DFT results

Ca4SeS3 (space group Pm-3m) by PBEsol => mean coefficient of linear thermal expansion at T = 300 K 14.02 10⁻⁶/K, Grüneisen coefficient at a temperature of 300 K 1.487, Cp at 300 K 189.36 J/(mol K), entropy at 298.15 K 238.16 J/(mol K)
antifluorite Li2Te (space group Fm-3m, cubic) by PBE => mean coefficient of linear thermal expansion at T = 300 K 25.56 10⁻⁶/K, Grüneisen coefficient at a temperature of 300 K 1.228, Cp at 300 K 69.72 J/(mol K), entropy at 298.15 K 91.32 J/(mol K)
galena (PbS), P = 1 GPa by PBEsol => mean coefficient of linear thermal expansion at T = 300 K 16.27 10⁻⁶/K, Grüneisen coefficient at a temperature of 300 K 1.986, Cp at 300 K 49.60 J/(mol K), entropy at 298.15 K 86.96 J/(mol K) [lab value: PbS (Fm-3m) at ambient pressure: heat capacity 11.83 cal/(mol K) (298 K); PbS (NaCl type, Fm-3m) at ambient pressure: Grüneisen parameter 2; PbS (cubic, Fm-3m) at ambient pressure: linear thermal expansion coefficient 19 10⁻⁶/K (single crystal), standard entropy 91.3 J/(mol K) (298 K)]
B1 NaH by PBEsol (remark: doubtful) => mean coefficient of linear thermal expansion at T = 300 K 34.89 10⁻⁶/K, Grüneisen coefficient at a temperature of 300 K 1.222, Cp at 300 K 35.60 J/(mol K), entropy at 298.15 K 38.08 J/(mol K) [lab value: linear thermal expansion coefficient 64 10⁻⁶/K (300 to 673 K), heat capacity 36.4 J/(mol K) (298.15 K, evaluated compilation), standard entropy 40 J/(mol K) (cubic, 298 K)]
B1 RbCl by PBE => mean coefficient of linear thermal expansion at T = 300 K 41.44 10⁻⁶/K, Grüneisen coefficient at a temperature of 300 K 1.633, Cp at 300 K 52.10 J/(mol K), entropy at 298.15 K 98.30 J/(mol K) [lab value: linear thermal expansion coefficient 40.2 10⁻⁶/K (295 K, compiled room-temperature measurements), Grüneisen parameter 0 (rocksalt, low-temperature limit), heat capacity 52.38 J/(mol K) (298 K), standard entropy 95.9 J/(mol K) (B1, 298.15 K)]
C (space group Fd-3m, cubic) by PET-OMAD-S (machine-learned potential) => mean coefficient of linear thermal expansion at T = 300 K 1.292 10⁻⁶/K, Grüneisen coefficient at a temperature of 300 K 0.851, Cp at 300 K 6.540 J/(mol K), entropy at 298.15 K 2.518 J/(mol K) [lab value: linear thermal expansion coefficient 1 10⁻⁶/K (diamond, below 500 C), Grüneisen parameter 1.1 (diamond, derived from expansion, compressibility and heat capacity), heat capacity 6.2 J/(mol K) (diamond, 300 K, type IIa), standard entropy 2.377 J/(mol K) (diamond, 298 K)]
rock-salt ScAs by PET-OMAD-S (machine-learned potential) => mean coefficient of linear thermal expansion at T = 300 K 11.29 10⁻⁶/K, Grüneisen coefficient at a temperature of 300 K 1.548, Cp at 300 K 47.22 J/(mol K), entropy at 298.15 K 60.12 J/(mol K)
ordered Al0.5In0.5Sb (space group P-4m2, tetragonal) by PET-OMAD-S (machine-learned potential) => mean coefficient of linear thermal expansion at T = 300 K 1.414 10⁻⁶/K, Grüneisen coefficient at a temperature of 300 K 0.159, Cp at 300 K 47.08 J/(mol K), entropy at 298.15 K 77.34 J/(mol K)